Calculated properties

formula  space group  case  theory  remark  result  lab value
In₄CuBiSe₈  R3m  -  r2SCAN+rVV10  -  average net Bader charge per Bi atom 1.17 e; average net Bader charge per Cu atom 0.48 e; average net Bader charge per In atom 1.22 e; average net Bader charge per Se atom -0.82 e  -
CsLu7Se11  Cmce  -  optB88-vdW  -  volume per atom 29 Å³ per atom  volume = 28.19 Å³/atom (293 K, diffraction)
SrMn(CO3)2  R-3  (01-12) surface, ending in half a plane of O over C, O, half a plane of O and SrMn  r2SCAN+U  -  on-site magnetic moment μ of the outermost Mn atoms 4.17 Bohr magnetons  -
Sc3CoZn2  P4/mmm  (110) surface, 6.8 Å film  BEEF-vdW  doubtful: it includes the strain energy of another functional's geometry  surface energy σ 1.4 J/m²  -